Computed values

[DFT (r2SCAN)] NaMnP (P4/nmm): density = 3.22 g/cm³, cohesive energy per atom = 3.28 eV per atom [experiment: density = 3.13 g/cm³ (Cu2Sb type, measured density)]
[optB86b-vdW] LuScO₂I₂ (Pma2, No. 28): formation energy = -2.70 eV per atom
[DFT (PBE)] L10 IrV(110) (P4/mmm, No. 123), 11.5 Å thick film: DOS within ~0.2 eV of EF = 1.084 states/eV per atom
[PBEsol+DMFT at 600 K] rhombohedral perovskite LaNiO₃, double counting: following, kelvin: 600: magnetic-ion contribution to the states at the poorer edge of the DMFT gap (0 if there is no gap or a wide band sets it) = 14 %
[DFT (PBE)] CsCu₂F₆ (I4₁/amd, No. 141): magnetization M = 0.00 μ_B/atom
[DFT (PBEsol)] AlBP₂ (R3m, No. 160), +1.6% uniaxial deformation along [0001]: lowest optical phonon frequency at Γ (imaginary shown as negative) = 134.3 cm⁻¹
[DFT (PBEsol)] ZrCo₂Si₂ (I4/mmm, No. 139): ρ(300 K) = 12.1 micro-ohm cm
[DFT (r2SCAN)] Np₃Ni₄Ge₄ (Immm, No. 71): formation energy = -0.56 eV per atom
[r²SCAN+U] cerium arsenide (CeAs) (Fm-3m, No. 225): atomic volume = 28.7 Å³ per atom [experiment: volume = 27.82 Å³/atom (diffraction)]
[DFT (r2SCAN)] KNa₂Zn₂Sb₄ (P4/nmm, No. 129): optical transmission window width above the lowest-energy plasmon = 0.00 eV, width of the photon-energy interval showing hyperbolic behaviour = 0.90 eV, metric chroma (C*) = 16, L* value = 59, a* value = 4, CIELAB yellow-blue coordinate b* = -16
[a learned potential, on a structure that the potential relaxed and DFT didn't] SrPrFeSi₅ (Amm2, No. 38): MLIP-relaxed volume (no DFT relaxation) = 18.32 Å³ per atom, energy of formation ΔEf from a machine-learned interatomic potential at the geometry optimized with that potential rather than DFT = -0.417 eV per atom, MLIP energy above competing phases (MLIP-relaxed structure, no DFT relaxation) = 76 meV per atom
[isotropic Eliashberg theory in r²SCAN] Hf3Zr3RhIn2 (P-62m): Tc (isotropic Migdal–Eliashberg) = 5.4 K
[DFT (r2SCAN)] Hf₂TiC₃ (P-3m1, No. 164): lowest optical phonon frequency at Γ (imaginary shown as negative) = 120.4 cm⁻¹, 300 K lattice-scattering resistivity in the basal plane = 14.62 micro-ohm cm, e-ph resistivity at 300 K (I ∥ c) = 13.50 micro-ohm cm, λ = 0.211, electron mean free path at 300 K = 20.82 nm
[SCAN] zinc blende beryllium selenide (F-43m, No. 216), +1.2% uniaxial deformation along [110]: E_strained − E_unstrained = 1.032 meV per atom, axial stress under uniaxial loading (tensile positive) = 1.657 GPa
[r²SCAN+rVV10] FeTaO4 (P-421m): formation energy = -2.54 eV per atom
[PBE+D3(BJ)] beryllium (Be) (P6₃/mmc, No. 194): theoretical bandgap energy = 0.00 eV [experiment: band gap = 0 eV (a metal, no gap)]